formula & space group & system & theory & remark & result & lab value \\
\hline
orthorhombic MnCoB$_4$ & Pbam & - & r2SCAN meta-GGA & - & D$_{calc}$ 5.30 g/cm3; cohesive energy 5.57 eV per atom; density of states at the Fermi level 0.222 per eV per atom & - \\
Li2MgGeO4 & Pmn21 & - & r2SCAN meta-GGA & - & modulus of rigidity 47 GPa; elastic modulus (E) 120 GPa & - \\
GaBP2 & R3m & +1.5% uniaxial strain along [11-20] & PET-MAD-S 1.6 (machine-learned potential) & - & cell volume per atom 15.9 Å3/atom & - \\
orthorhombic WMoNSi & Pmm2 & - & r2SCAN+SOC & - & D(E) averaged from about 0.2 eV below to about 0.2 eV above E$_F$ 0.388 states/eV per atom; average electron speed at the Fermi level 3.844 10⁵ m/s & - \\
cubic PdInPb & F$\bar{4}$3m & - & r2SCAN meta-GGA & - & solar absorptance α$_s$ (flat surface) 26 %; LSPR quality factor −ε′/ε″ (λ = 800 nm) 0.10; 800 nm reflectivity 61 %; luminous transmittance in daylight (10 nm film) 19 % & - \\
orthorhombic TlSCN & Pbcm & - & r2SCAN meta-GGA & - & electronic contribution to the dielectric constant 4.67 & - \\
CaIBr & P21/m & - & GGA-PBE & - & calculated minimum direct energy gap 4.15 eV & - \\
L12 InPt3 & Pm-3m & - & r2SCAN meta-GGA & - & cell volume per atom 16.2 Å3/atom & volume = 15.86 Å³/atom (diffraction) \\
trigonal ScH & P$\bar{3}$m1 & - & r2SCAN meta-GGA & - & E$_f$ -0.54 eV per atom & - \\
orthorhombic Rb$_2$MgVCl$_6$ & Pmma & - & r2SCAN meta-GGA & - & E$_f$ -2.11 eV per atom & - \\
WRu2Pt & Fm-3m & - & GGA-PBE & - & calculated VBM–CBM gap 0.00 eV & - \\
AuAg2Cd & P-3m1 & - & GGA-PBEsol & - & minimum optical phonon frequency ω$_{min}$ at the Γ point (imaginary modes negative) 45.99 cm-1; 300 K lattice-scattering resistivity in the basal plane 3.942 μΩ cm; phonon-limited resistivity along the c axis at 300 K 3.847 μΩ cm; λ$_e$-ph 0.207; electron mean free path at 300 K 27.62 nm & - \\
YbRhIn4 & Pmma & - & PBEsol, quasi-harmonic to first order & - & PBEsol mean coefficient of linear thermal expansion (CLTE) between 300 and 1000 K 15.6 ×10⁻⁶ K⁻¹; average linear thermal expansion coefficient at 300 K (PBEsol) 15.2 ×10⁻⁶ K⁻¹; mode-averaged Grüneisen parameter at 300 K calculated with the PBEsol functional 1.82; PBEsol thermal pressure coefficient at 300 K 3.35 MPa/K & - \\
tetragonal FrBaP & P4/nmm & - & r2SCAN+rVV10 & - & E$_f$ -0.85 eV per atom & - \\
trigonal Hf$_2$TiSi$_3$ & P$\bar{3}$m1 & - & GGA-PBEsol & - & intrinsic resistivity at 300 K 20.5 μΩ cm & - \\
orthorhombic ScAgSn & Pnma & NSP calculation & r2SCAN meta-GGA & - & calculated VBM–CBM gap 0.00 eV & - \\
monoclinic MgZnSn$_2$O$_6$ & Pm & superlattice, 1/1 stacking & GGA-PBEsol & - & direction-averaged hole mass m$_h$ (harmonic mean) 2.485 m_e & - \\
TiNb10Cu & P4mm & - & r2SCAN with the coupling to phonons & - & r2SCAN Sommerfeld coefficient 94.47 mJ/(mol K²) & - \\
monoclinic Cs$_3$RbPd$_2$C$_4$ & Cm & - & GGA-PBEsol & - & shear sound speed (polycrystalline) 1.730 km s⁻¹; Debye temperature (elastic) 190.6 K & - \\
rhombohedral V$_5$W$_5$Ge$_2$C$_8$ & R3m & - & r2SCAN meta-GGA & - & net spin moment 0.00 μ_B/atom & - \\
Gd2MgGe2 & P4/mbm & - & GGA-PBE & - & net spin moment 0.00 μ_B/atom & - \\
A15 V3Au & Pm-3n & - & GGA-PBEsol & - & D(E) averaged from about 0.2 eV below to about 0.2 eV above E$_F$ 1.762 states/eV per atom & - \\
half-Heusler TbNiSb(1 0 0) & - & - & PET-MAD & - & MLIP molecular adsorption energy of CH$_4$ (MLIP-relaxed structures) -0.32 eV; co-adsorption energy of neighbouring CH$_4$ fragments from a machine-learning interatomic potential at its own optimised geometries -0.53 eV & - \\
orthorhombic BiTh$_2$ON & Cmme & - & r2SCANh & - & calculated minimum direct energy gap 1.10 eV; D$_{calc}$ 10.76 g/cm3; energy relative to competing phases -81 meV/atom & - \\
tetragonal CuRh & P4/mmm & - & PET-OMAD-S (machine-learned potential) & - & shear sound speed (polycrystalline) 2.549 km s⁻¹; Debye temperature (elastic) 367.3 K & - \\
LiCd2GaS4 & I-4 & - & HSEsol & - & E$_f$ -0.96 eV per atom & - \\
rhombohedral CuAlTe$_2$ & R$\bar{3}$m & - & GGA-PBEsol & - & E$_f$ -0.06 eV per atom & - \\
monoclinic KSbP$_2$S$_6$ & P2$_1$ & - & r2SCAN+rVV10 & - & pressure coefficient of the mean refractive index 84.51 10⁻³ per GPa; max. stress optical coefficient (SOC) 62.55 per TPa; maximum acousto-optical figure of merit n⁶p²/(ρv³) for longitudinal sound waves 275.18 10⁻¹⁵ s³/kg; Brillouin figure (n⁷p²/ρv)_max 2912 10⁻⁹ m² s/kg & - \\
hexagonal LiGa$_2$ & P6/mmm & - & GGA-PBEsol & - & minimum optical phonon frequency ω$_{min}$ at the Γ point (imaginary modes negative) 54.43 cm-1 & - \\
rhombohedral ZnGeN$_2$ & R$\bar{3}$m & - & GGA-PBEsol & - & Debye temperature (elastic) 585.6 K & - \\
SnCuO2 & P4mm & sheet, 2 layers & PBE+D3(BJ) & doubtful & cleaving energy 0.43 J m⁻² & - \\
hexagonal CsNbS$_3$ & P6$_3$mc & - & r2SCAN+rVV10 & - & net spin moment 0.00 μ_B/atom & - \\